Computed values

r²SCAN+U run on chromium oxide CrO (space group #66), at 300 kelvin finished: lattice contribution to the thermal conductivity parallel to a = 53 W m-1 K-1, lattice thermal conductivity κl in the b direction = 52 W m-1 K-1, lattice thermal conductivity along the c axis = 45 W m-1 K-1
r²SCAN with HSE06's shift run on amorphous Al60Si32B8 oxynitride with 50% N (remark: a learned potential made the glass) finished: theoretical E_Tauc = 4.734 eV, optical constant n at 633 nm = 1.836
r²SCAN+rVV10 run on ZrAgCsSe₂S (space group #11) finished: volume per atom = 27.6 Å³ per atom
r²SCAN run on strontium zinc rhodium oxide Sr₂ZnRhO₆ (space group #14) finished: m*_DOS (electrons) = 2.3 m_e, effective density of states for electrons at T = 300 K = 8.5e+19 per cm³, energy offset of the next same-spin conduction band = 0.15 eV, hole effective mass mp* = 3.2 m_e, density of states effective mass of holes = 3.9 m_e, valence band effective density of states Nv at 300 K = 2e+20 per cm³
PET-OMat-S (machine-learned potential) run on Ga2Al4N5P (space group P3m1) finished: lowest optical phonon frequency at Γ (imaginary shown as negative) = 73.04 cm-1
TM run on BeOsSi (space group I4mm) (remark: doubtful) finished: orientationally averaged effective hole mass (harmonic average) = 0.320 m_e
r²SCAN+rVV10 run on calcium lanthanum bismuth nitride Ca₂LaBiN (space group #123) finished: mean Bader charge on calcium atoms = 1.33 e, mean Bader charge on lanthanum atoms = 1.36 e, mean Bader charge on bismuth atoms = -2.05 e, mean Bader charge on nitrogen atoms = -1.97 e
r²SCAN run on TmPtSn (space group P-62m) finished: formation energy per atom = -1.19 eV/atom
HSE06 + SOC run on junction between In₀.₁₂₅Ga₀.₈₇₅N and Al₀.₁₂₅Ga₀.₈₇₅N (substrate: GaN(0001)) finished: conduction band offset of Al₀.₁₂₅Ga₀.₈₇₅N with respect to In₀.₁₂₅Ga₀.₈₇₅N = 0.479 eV, theoretical energy gap of In₀.₁₂₅Ga₀.₈₇₅N = 2.746 eV, theoretical energy gap of Al₀.₁₂₅Ga₀.₈₇₅N = 3.466 eV
PBEsol run on gold zinc tin telluride Au₂ZnSnTe₄ (space group #121) finished: formation energy per atom = -0.11 eV/atom
r²SCAN+rVV10 run on lanthanum scandium carbide LaScC₂ (space group #55) finished: theoretical density = 5.20 g/cc, energy relative to the most stable decomposition products = 144 meV atom⁻¹, atomisation energy per atom = 6.29 eV/atom, density of states at the Fermi energy = 0.36 per eV per atom
r²SCAN run on yttrium indium nitride Y₉In₃N₂ (space group #164), (101̄0) face, top layer YIn, then 2 Y finished: electron work function = 3.41 eV
HSE06 run on Nb₄TiCN₄ (space group #156) finished: theoretical bandgap energy = 0.00 eV
r²SCAN+rVV10 with HSE06 band edges run on Ru(0001) bonded to Ti-ended PbTiO₃(100) (tetragonal perovskite type) finished: n-type barrier height = 0.84 eV
r²SCAN+rVV10 run on Eu3As2S8 (space group R-3c), 151Eu Mössbauer spectrum finished: chemical isomer shift of europium with respect to EuF₃ = -11.6 mm/s, Mössbauer quadrupole coupling of europium = -15.39 mm/s, Eu-site Vzz = -12.2 ×10²¹ V/m², EFG asymmetry parameter η at the Eu site = 0.38
CAM-B3LYP run on cesium yttrium cadmium selenide CsYCdSe₃ (space group #63), r2SCAN+rVV10 optimized structure finished: theoretical Eg^dir = 5.73 eV; vs experiment: optical gap = 2.54 eV (for light along the 11.1 Å axis, at an unstated temperature, by optical absorption, on a single crystal)